According to r2SCAN meta-GGA, amorphous Co57P16Nb15B12 (remark: a learned potential made the glass; this method failed its lab check) has a vibrational thermal conductivity κ_vib (300 K) of 0.73 W/m-K. According to r2SCAN meta-GGA, AgGaSn (space group No. 8) has an elastic stiffness constant C44 of 17.9 GPa, an elastic stiffness constant C55 of 24.2 GPa, an elastic stiffness constant C66 of 18.6 GPa, an elastic stiffness constant C15 of 5.6 GPa, an elastic stiffness constant C25 of -2.8 GPa and an elastic stiffness constant C35 of 9.0 GPa. According to r2SCAN meta-GGA, KAuCO3 (space group No. 73) has an electron density-of-states effective mass of 1.9 mₑ, an effective density of states at the conduction band edge at 300 K of 6.8e+19 cm⁻³, an energy offset of the second conduction band from the first of 0.17 eV, a m_h* of 1.2 mₑ, a density of states effective mass of holes of 4.0 mₑ and a N_v at 300 K of 2e+20 cm⁻³. According to r2SCAN meta-GGA, VTcC (space group No. 29) has a net magnetization of 0.00 μB per atom. At the r2SCAN+rVV10 level, Cs2LiLaAt6 (space group No. 225) shows a Cs-site V_zz of 0.00 ×10²¹ V/m², a Li-site V_zz of 0.00 ×10²¹ V/m², a La-site V_zz of 0.00 ×10²¹ V/m², an At-site V_zz of 22.6 ×10²¹ V/m² and a (V_xx − V_yy)/V_zz at the At site of 0.00. At the phonons alone in r2SCAN, at 300 K level, CoNiSi4 (space group P4/mmm) shows a r2SCAN electron mean free path at 300 K, including any spin-orbit correction of 23.7 nm and a phonon-limited electrical resistivity at 300 K (r2SCAN, including any spin-orbit correction) of 6.35 μΩ·cm. At the r2SCAN meta-GGA level, non-crystalline Ni0.77Zr0.16Al0.07 (remark: a learned potential made the glass) shows a dens. of 8.221 g/cm3, an average CN of 12.1, a bond length (mean) of 2.588 Å and an E_form of -0.255 eV/atom. According to r2SCAN meta-GGA, MgBeSn2P4 (space group No. 82) has a phonon cutoff frequency of 532 cm^-1, a highest zone-centre LO frequency of 532 cm^-1, a first moment of the normalized phonon density of states of 265 cm^-1, an equivalent Debye temperature for the first phonon frequency moment of 508 K, a maximum phonon gap of 76 cm^-1 and a zero-point vibrational energy (ZPVE) of 49.2 meV per atom. According to r2SCAN meta-GGA, NaGdPd2F8 (space group No. 97) has an absolute value of the nuclear quadrupole coupling constant of gadolinium of 383 MHz, a frequency of the uppermost Gd NQR line of 192 MHz, a F-site V_zz of 12.7 ×10²¹ V/m² and a (V_xx − V_yy)/V_zz at the F site of 0.30. According to r2SCAN+U, iron tetrapolyvanadate (space group No. 14) has a V/N of 14.8 Å³ per atom. Experimentally, it has a volume of 14.66 Å³/atom (diffraction). At the r2SCAN meta-GGA level, LaTa2Ni9 (space group No. 166) shows a mean Bader basin volume V_Bader of La of 18.2 Å3, a mean Bader basin volume V_Bader of Ta of 14.5 Å3 and a mean Bader basin volume V_Bader of Ni of 12.3 Å3. At the r2SCAN+rVV10 level, Ba5In4Bi5 (space group No. 104) shows a Fermi-level DOS projected onto Ba 5d orbitals (per eV per Ba atom) of 0.31, a Fermi-level DOS projected onto In 5s orbitals (per eV per In atom) of 0.076, a Fermi-level DOS projected onto In 5p orbitals (per eV per In atom) of 0.24, a Fermi-level DOS projected onto Bi 6s orbitals (per eV per Bi atom) of 0.013 and a Fermi-level DOS projected onto Bi 6p orbitals (per eV per Bi atom) of 1.06.